Calculated properties

* Na3SbS3 (P213): r²SCAN hull distance 8 meV per atom, cohesive energy 3.13 eV/atom, density 2.93 g/cm3, ΔH$_{f}$ (incl. SOC) -1.041 eV/atom
* sillimanite (Al$_{2}$SiO$_{5}$), V$_{\mathrm{Al}}$, Wyckoff position 4a (0, 0, 0): HSE charge-state transition level (2-/3-) referenced to the VBM 3.03 eV, charge-state transition level (2-/3-) under the CBM 4.04 eV
* orthorhombic TiPt$_{6}$Cu$_{5}$ (Cmmm): r²SCAN V/N 13.7 Å^3/atom
* cubic Y$_{6}$In$_{2}$BO (Fm-3m): r²SCAN (remark: metallic, and in good metals electrons carry most of the heat) B/G 1.31, compressional wave velocity 5.28 km s⁻¹, sound velocity v$_{T}$ (shear mode) 3.25 km s⁻¹, average elastic wave velocity v$_{m}$ 3.59 km s⁻¹, T$_{D}$ 372 K, κ$_{L}$,min 0.79 W/m·K
* tetragonal SrZn$_{11}$(110) surface (I4$_{1}$/amd), a half layer of SrZn termination above 2 Zn: r²SCAN outward shift δz of outer Sr atoms with respect to mid-slab -0.02 Å, outward shift δz of outer Zn atoms with respect to mid-slab -0.28 Å
* cubic PtCuGaZn (F-43m): HSE min. optical phonon freq. at Γ (imag. as negative) 101.9 cm⁻¹
* O′3-type Na$_{3}$Co$_{2}$SbO$_{6}$, 600 K: r²SCAN+U a-axis lattice thermal conductivity 4.2 W/m·K, b-direction phonon thermal conductivity k$_{ph}$ 3.9 W/m·K, κ$_{ph}$ ∥ c 2.8 W/m·K
* Be3Hf on amorphous ZrO2: r²SCAN with HSE06 band edges (remark: a learned potential made the glass; doubtful) barrier height Φ$_{Bp}$ 4.24 eV
* orthorhombic CsAsSe$_{2}$ (Pbca), Sn$_{\mathrm{As}}$, at the chemical potential limit most favorable to the defect: r²SCAN+rVV10 with HSE06 band edges (remark: further charges may be stable) E$_{form}$ at the VBM (q = 0) 0.89 eV, E$_{form}$ at the VBM (q = -1) 1.74 eV
* Sr2Pt4As2P (I-4m2): r²SCAN mean Bader charge on strontium atoms 1.44 e, mean Bader charge on platinum atoms -0.59 e, mean Bader charge on arsenic atoms -0.15 e, mean Bader charge on phosphorus atoms -0.24 e
* triclinic SrMo$_{6}$PS$_{7}$ (P1), near configuration: DFT-LDA (remark: doubtful: it includes the strain energy of another functional's geometry) pair interaction energy (negative = attractive) -1.117 eV
* Ba3LaAgMn2O9 (P321): r²SCAN K$_{0}$ 109 GPa
* orthorhombic LaYPtRh (Amm2): r²SCAN+SOC V/N 23.0 Å^3/atom
* zinc-blende InP (F-43m), nearest-neighbor Mg$_{\mathrm{In}}$–Se$_{\mathrm{P}}$ pair: HSE complex binding energy ((Mg$_{\mathrm{In}}$–Se$_{\mathrm{P}}$)$^{0}$ from Mg$_{\mathrm{In}}^{-}$ + Se$_{\mathrm{P}}^{+}$, positive = bound) 0.54 eV
* monoclinic CaP$_{7}$ (P2$_{1}$/c): r²SCAN elastic stiffness C46 13.3 GPa
* NdAlO3 (R-3c): HSE HSE06 lattice thermal conductivity in the a direction at 300 K from the phonon BTE 5.64 W/m·K, lattice thermal conductivity along the b axis at 300 K from the Boltzmann transport equation with HSE06 5.64 W/m·K, phonon thermal conductivity along c at 300 K from Boltzmann transport calculations with the HSE06 hybrid functional 8.61 W/m·K, Λ at κ$_{cum}$/κ$_{L}$ = 0.5 (HSE06 phonon BTE, 300 K) 3.5 nm, isotopically pure mean κ$_{L}$ at 300 K (HSE06, BTE) 6.66 W/m·K, fraction of the scattering of heat-carrying phonons arising from four-phonon (4ph) processes in an HSE06 Boltzmann transport calculation at 300 K 13.9 %; vs experimental value: thermal conductivity = 7.5 W/(m K) (295 K)
* trigonal GeSb$_{4}$Se$_{7}$ (P-3m1), +4.5% [1-100]/[0001] shear strain: HISS theoretical direct band gap 0.475 eV
* tetragonal CaPd$_{2}$PtB (P4mm): r²SCAN G-modulus 34.5 GPa, Young's modulus (Y) 95.8 GPa, Poisson coefficient 0.39, density 9.73 g/cm3, hydrostatic bulk modulus 143 GPa, elastic anisotropy index Aᵁ 1.5
* RuCo2Ni3Al6 (Pmm2): TM magnetization M 0.10 μB per atom
* cubic Co$_{4}$SnS$_{8}$ (F-43m): r²SCAN EFG V$_{zz}$ (Co) -1.23 ×10²¹ V/m², (V$_{xx}$ − V$_{yy}$)/V$_{zz}$ at the Co site 0.00, magnitude of e²qQ/h at the Co site 12.5 MHz, highest-frequency Co NQR line 2.67 MHz, EFG V$_{zz}$ (Sn) 0.00 ×10²¹ V/m²
* C4H6O7Sr (P21), (100) surface, ending in O over half a plane of H and H: r²SCAN+rVV10 offset of occupied surface levels above the VB edge 0.29 eV, isotropic part of the surface stress tensor (positive for tension) 0.1 N/m
* tetragonal Dy$_{2}$O$_{2}$Te (I4/mmm): HSE (remark: 4f levels left out) theoretical band gap 1.68 eV
* Ac3N3Br (R-3): r²SCAN+rVV10 magnetization M 0.02 μB per atom
* cubic RaSrMgWO$_{6}$ (F-43m): r²SCAN electron band mass 1.20 m_e
* monoclinic VMo$_{2}$S$_{4}$(100) surface (C2/m), a half layer of V termination above S: r²SCAN local moment on the vanadium atoms nearest the surface 2.24 Bohr magnetons, local moment on the molybdenum atoms nearest the surface 0.12 Bohr magnetons
* tetragonal Ta$_{5}$Ge$_{3}$ (I4/mcm): r²SCAN V/N 16.5 Å^3/atom
* orthorhombic Ag$_{2}$SiSe$_{3}$ (Imm2): r²SCAN min. optical phonon freq. at Γ (imag. as negative) 19.64 cm⁻¹
* orthorhombic MgZr$_{4}$N$_{5}$ (Immm), (001) in-plane biaxial strain of +3%: GGA-PBEsol V/N 12.1 Å^3/atom
* monoclinic C$_{2}$H$_{4}$N$_{4}$O$_{2}$S$_{2}$ (P2$_{1}$/c): r²SCAN+rVV10 splitting of the top two valence bands 0.00 eV
* ScCo2TaO6 (R3): HSE (remark: doubtful: the cells may be in different spin or electronic states, so their differences needn't come from the stated change) theoretical band gap 1.42 eV
* Y2Hf2O5S2 (I4/mmm): r²SCAN splitting of the top two valence bands 0.00 eV
* cubic Nb$_{3}$Te(100) surface (Pm-3n), a half layer of Nb termination above Nb$_{2}$Te: r²SCAN outward shift δz of outer Nb atoms with respect to mid-slab -0.30 Å